At the r2SCAN meta-GGA level, Mg₇InGa₅ (Imm2, No. 44) shows a Vzz at the In nucleus of -6.32 ×10²¹ V/m², an In-site field-gradient asymmetry parameter of 0.43, a magnitude of CQ(In) of 118 MHz and a max. NQR freq. (In) of 19.4 MHz. At the r2SCAN+rVV10 level, Pnma Ca2SiO4(010) on P3221 SiO2(10-10), fit 3 shows a minimum distance across the interface d_min of 1.63 Å. At the r2SCAN meta-GGA level, BaAl₂SiS₆ (P1, No. 1) shows a minimum silicon–sulfur bond distance d_min of 2.12 Å, a minimum aluminum–sulfur bond distance d_min of 2.22 Å and a minimum barium–sulfur bond distance d_min of 3.43 Å. According to DFT-LDA, CrSnO₂ (P6₃/mmc, No. 194) (UUDD spin arrangement) has a max. atomic spin moment ms of 2.776 μB and an energy relative to the ferromagnetically initialized state of 1.752 meV per Cr atom. At the r2SCAN meta-GGA level, a (110) slab of magnesium orthovanadate (Cmce, No. 64) (O termination above half a plane of O and MgVO) shows an out-of-plane displacement of outer oxygen atoms (positive away from the slab centre) of 0.11 Å. According to r2SCAN meta-GGA, UTcC₂ (Pnma, No. 62) has an occupied C 2p band centre relative to EF of -3.87 eV. According to r2SCAN+U, Co2Fe3Sn(PO4)6 (P1) has a magnetization of 0.053 T and a spin polarization at the Fermi level of -93 %. At the r2SCAN meta-GGA level, K₂LiVO₄ (C2/m, No. 12) shows a vibrational free energy at 50 K of 62 meV/atom, a vibrational free energy at 100 K of 60 meV/atom, a vibrational free energy at 200 K of 47 meV/atom, a vibrational free energy at 298 K of 26 meV/atom, a vibrational free energy at 600 K of -75 meV/atom and a vibrational free energy at 1000 K of -264 meV/atom. At the r2SCAN meta-GGA level, In₃GeO₆ (Cmc2₁, No. 36) (at 300 kelvin) shows a frequency at 50% cumulative lattice thermal conductivity of 50 cm-1 and a frequency at 90% cumulative lattice thermal conductivity of 136 cm-1. At the HSE06 hybrid DFT level, Tl3BaMn2F9 (P-3m1) shows a computed band gap of 3.94 eV. According to r2SCAN+rVV10, Y₄RuCl₄ (C2/c, No. 15) has a minimum yttrium–chlorine bond distance d_min of 2.82 Å and a minimum yttrium–ruthenium bond distance d_min of 2.86 Å. According to r2SCAN meta-GGA, CoRh₂ (Cm, No. 8) has a V/N of 13.0 Å3/atom. At the r2SCAN meta-GGA level, CoGe2 (Fm-3m) shows a formation energy of -0.01 eV/atom. At the r2SCAN+rVV10 level, orthorhombic SrSnO₃(001) covered by hexagonal ScB₂(101̄1) (remark: this method failed a lab check: work of separation) shows a work of interfacial separation of 3.20 J m-2. According to HSE06 hybrid DFT, LiCaAs (Pnma, No. 62) has a computed minimum direct energy gap of 1.79 eV. At the r2SCAN meta-GGA level, NaZnIn(SO₄)₃ (R3c, No. 161) shows an average Bader volume per Na atom of 9.4 Å3, an average Bader volume per Zn atom of 8.8 Å3, an average Bader volume per In atom of 11.2 Å3, an average Bader volume per S atom of 3.5 Å3 and an average Bader volume per O atom of 16.3 Å3. According to r2SCAN+rVV10, Ba₄Pt₂Se (R3̄m, No. 166) has a net magnetic moment μ of 0.00 Bohr magnetons per atom. According to r2SCAN meta-GGA, LiSr₂TcH₆ (P3̄m1, No. 164) has an avg. Bader charge (Li) of 0.85 e, an avg. Bader charge (Sr) of 1.47 e, an avg. Bader charge (Tc) of 0.01 e and an avg. Bader charge (H) of -0.63 e. At the r2SCAN+SOC level, C₉H₁₇B₁₀NO (P1̄, No. 2) shows a VB spin splitting of 0.00 meV, a valence-band spin-splitting coefficient α of 0.00 eV Å, a spin splitting of the conduction band of 0.00 meV and a conduction band spin splitting parameter αc of 0.00 eV Å. At the HSE06 hybrid DFT level, Fe3Co2 (Fmmm) shows a V/N of 11.9 Å3/atom. According to r2SCAN+U and HSE06, FeB₄O₇ (P2₁/m, No. 11) has a frequency of the highest polar LO mode of 1355 cm-1. At the r2SCAN meta-GGA level, CsTl₂ScF₆ (P2₁/c, No. 14) shows a formation energy relative to the convex hull of 21 meV/atom, a cohesive energy Ec of 4.50 eV/atom, a ρ of 5.69 g/cc and a formation energy with SOC of -3.048 eV/atom. At the GGA-PBEsol level, indium bismuthide (P4₂/mnm, No. 136) (same cell size and shape as InSb) shows a mean NN distance of 2.808 Å and an average distance from the Bi site to its 4 nearest neighbors of 2.833 Å. At the r2SCAN meta-GGA level, U₂PtC₂ (I4/mmm, No. 139) shows a L* of 73, an a* value of -2, a b* of 1 and a C*ab of 3. According to r2SCAN meta-GGA, LaZn₂ (Imma, No. 74) has a V/N of 22.1 Å3/atom. Experimentally, it has a volume of 23.00 Å³/atom (diffraction). According to r2SCAN meta-GGA, MgAg₂Au₂Ga (Pmc2₁, No. 26) has a V/N of 17.6 Å3/atom. At the HSEsol level, Sc₂ZnCdSn₂ (Amm2, No. 38) shows a mean density of states in a window of roughly ±0.4 eV centred on EF of 0.337 states/eV per atom. At the r2SCAN+U level, Bi₂CoRuO₈ (Cmmm, No. 65) (at 300 kelvin) shows an intragrain lattice thermal conductivity along a for a grain size of 100 nm of 7.7 W/(m·K), a grain-interior phonon thermal conductivity parallel to b at 100 nm grain size of 7.1 W/(m·K) and a lattice thermal conductivity κL of an individual 100 nm crystallite along the c axis of 8.0 W/(m·K). At the r2SCAN meta-GGA level, Na₂RaSn (Pmmn, No. 59) shows a formation energy of -0.38 eV/atom. At the r2SCAN meta-GGA level, Yb₂ScSbO₆ (P2₁/c, No. 14) shows a formation energy of -2.92 eV/atom. According to r2SCAN meta-GGA, 211 MAX phase vanadium aluminum carbide has a ρ of 4.95 g/cc, a formation energy with respect to competing phases of -42 meV/atom, a cohesive energy Ec of 5.72 eV/atom and an electronic DOS g(EF) of 0.59 per eV per atom. As measured, V2AlC (P63/mmc) has a density of 4.81 g/cm³ (polycrystal). According to HSE06 hybrid DFT, BaSr₂Ca₃ (P4/mmm, No. 123) has a mean density of states in a window of roughly ±0.2 eV centred on EF of 1.128 states/eV per atom.